Simulation summary

Calculations on orthorhombic ordered Rb₂Mg₀.₅Zn₀.₅O₂ (space group I222) with evGW0 yield a calculated VBM–CBM gap of 5.06 eV.

With r2SCAN+U, we obtain for rhombohedral SrMnO₂ (space group R3̄m) a calculated VBM–CBM gap of 2.82 eV.

Calculations on orthorhombic ScWCo₂B₂ (space group Pmn2₁) with r2SCAN meta-GGA yield a calculated VBM–CBM gap of 0.00 eV.

Calculations on orthorhombic Li₂MgCl₄ (space group Cmmm) with HSE06 hybrid DFT yield a calculated VBM–CBM gap of 7.29 eV.

With HSE06 hybrid DFT, we obtain for rhombohedral ordered Sc₀.₅Al₀.₅N (space group R3̄m) a calculated VBM–CBM gap of 1.92 eV.

Calculations on tetragonal Rb₂MnF₅ (space group P4/mmm) with DFT (PBE) yield a calculated VBM–CBM gap of 1.11 eV.

Calculations on monoclinic RbB₂F₇ (space group C2) with HSE06 hybrid DFT yield a calculated VBM–CBM gap of 10.36 eV.

With MS2, we obtain for L10 PtZn (ε_biax = -1% in the (001) plane) a calculated VBM–CBM gap of 0.00 eV.

With HSE06 hybrid DFT, we obtain for pyrite-type OsS₂ a calculated VBM–CBM gap of 0.77 eV. Experimentally, it has an optical gap of 2.0 eV (300 K, direct).

Calculations on CsLiCrO4 (space group F-43m) with r2SCAN meta-GGA yield a calculated VBM–CBM gap of 3.24 eV.

Calculations on triclinic Li₂Co₂(SO₄)₃ (space group P1) with r2SCAN+U yield a calculated VBM–CBM gap of 3.97 eV.

Calculations on orthorhombic SrLu₂S₄ (space group Pnma) with r2SCAN meta-GGA yield a calculated VBM–CBM gap of 2.14 eV.

Calculations on fcc Ca (space group Fm-3m) (+3% shear strain between [001] and [110]) with r2SCAN meta-GGA yield a calculated VBM–CBM gap of 0.00 eV. Measurements on unstrained Ca (fcc, Fm-3m) find a band gap of 0 eV (a metal, no gap).

With HSE06 hybrid DFT, we obtain for orthorhombic Na₂AuSb (space group Cmcm) a calculated VBM–CBM gap of 0.68 eV.

With GW (G0W0@PBE), we obtain for cubic KTaO₃ (space group Pm3̄m) (-3% [001] uniaxial strain) a calculated VBM–CBM gap of 3.25 eV. Experimentally, KTaO3 (Pm-3m) has a band gap of 3.5 eV (n-type).

With HSE06 hybrid DFT, we obtain for monoclinic La₂CuNbO₆ (space group P2₁/c) a calculated VBM–CBM gap of 2.73 eV.

Calculations on zinc-blende CdTe (space group F-43m) (at 1.5 GPa) with PBE0 yield a calculated VBM–CBM gap of 2.27 eV. Experimentally, CdTe (cubic, F-43m) at ambient pressure has a band gap of 1.45 eV.

Calculations on monoclinic LiSbS₂ (space group C2/c) with HSE06 with spin-orbit coupling yield a calculated VBM–CBM gap of 0.64 eV.

With HSE06@PBE, we obtain for a 2D form of GeSe (-0.8% in-plane uniaxial strain perpendicular to the shortest lattice vector) a calculated VBM–CBM gap of 2.94 eV.

Calculations on monoclinic PtBrCl (space group Cm) with HSE06 hybrid DFT yield a calculated VBM–CBM gap of 2.26 eV.

Calculations on Nb3Cl8 (space group P3m1) with r2SCAN+rVV10 yield a calculated VBM–CBM gap of 0.53 eV. When Nb3Cl8 (P-3m1) is measured, the optical gap is 1.12 eV (100 nm, optical absorption peak).

Calculations on orthorhombic BN (space group Fmm2) (ε_biax = -0.5% in the (010) plane) with vdW-DF-cx yield a calculated VBM–CBM gap of 3.14 eV. Measurements on unstrained BN (h-BN, P63/mmc) find a band gap of 6.1 eV.

With r2SCAN meta-GGA, we obtain for hexagonal GdPdIn (space group P6̄2m) a calculated VBM–CBM gap of 0.00 eV.

With GW (G0W0@PBE), we obtain for CsI (space group Fm-3m) a calculated VBM–CBM gap of 6.23 eV. Measurements on CsI (CsCl type, Pm-3m) find a band gap of 6.1 eV.